Simulation summary

## Sn4Cu3Au (P-3m1), (10-10) facet, 11.0 Å film
DFT-PBE results
specific surface energy: 0.7 J m-2

## Pt2PdS6 (P-3m1)
r2SCAN+rVV10 results
E_f: -0.4 eV/atom

## ScNiC2 (P4/nmm)
DFT-r2SCAN results
net magnetic moment μ: 0.0 μ_B/atom

## Cu19Rh7Mn2 (P4/mmm)
DFT-PBE results
net magnetic moment μ: 0.0 μ_B/atom

## Ge2STe (R3m), +1.5% biaxial strain in the (0001) plane, other dimensions held
rev-vdW-DF2 results
elastic strain energy: 4.098 meV/atom
mean in-plane stress (negative in compression): 1.785 GPa

## SnRbCl3 (P63mc), no spin
DFT-r2SCAN results
ρ: 1.94 g/cm3
crystal binding energy relative to isolated atoms: 3.15 eV/atom

## spinel Al2HgSe4
an optimally tuned hybrid (PBE-based) results
tuned short-range Fock exchange fraction α: 32.4 %
position variance ⟨r²⟩ − ⟨r⟩² of the tuning Wannier function: 2.40 Å²

## Ir2EuP (R-3m)
DFT-r2SCAN results
ρ: 13.81 g/cm3
decomposition energy ΔE_d (compound minus competing phases): 113 meV/atom
crystal binding energy relative to isolated atoms: 5.75 eV/atom
electronic DOS g(E_F): 0.83 per eV per atom

## VNb2Si6 (C222)
PET-OMat-S (machine-learned potential) results
E_f: -0.5 eV/atom

## sodium-doped SnSe with a dopant concentration of 10^19.7 cm⁻³, grown at 700 °C and anion share 0.9
HSE (33% exact exchange) defect energies in mass action results
log₁₀(p/cm⁻³): 19.90
log₁₀ of the charge carried by compensating defects in e per cm³: 16.82
common logarithm of the solubility per cubic centimeter: 20.09
supersaturation (μ − μ_sat): -0.129 eV

## BeLiP (P63mc)
GW (G₀W₀@r2SCAN) results
calculated energy band gap: 2.5 eV

## InTi2Li (I4/mmm)
DFT-r2SCAN results
remark: the magnetic order is undecided
net magnetic moment μ: 0.0 μ_B/atom

## PdSeS (Cc)
DFT-r2SCAN results
calculated minimum direct band gap: 0.61 eV
lab value: PdSeS (alloy, Pbca): band gap = 0.65 eV

## BN (F-43m)
HSE06+D3 results
calculated minimum direct band gap: 10.72 eV
ρ: 3.59 g/cm3
decomposition energy ΔE_d (compound minus competing phases): -1230 meV/atom
lab value: density = 3.48 g/cm³ (cubic, zincblende, theoretical density); BN (hexagonal (h-BN), P63/mmc): smallest direct gap = 6.4 eV (film, 300 K, photocurrent spectroscopy)

## AlCaLi (Imma)
DFT-PBEsol results
ω_log: 19.7 meV
twice the first moment of the Eliashberg function α²F(ω): 173 meV²

## WTi2C3 (P63/mmc)
DFT-r2SCAN results
ρ: 8.64 g/cm3
decomposition energy ΔE_d (compound minus competing phases): -12 meV/atom
crystal binding energy relative to isolated atoms: 7.44 eV/atom
electronic DOS g(E_F): 0.04 per eV per atom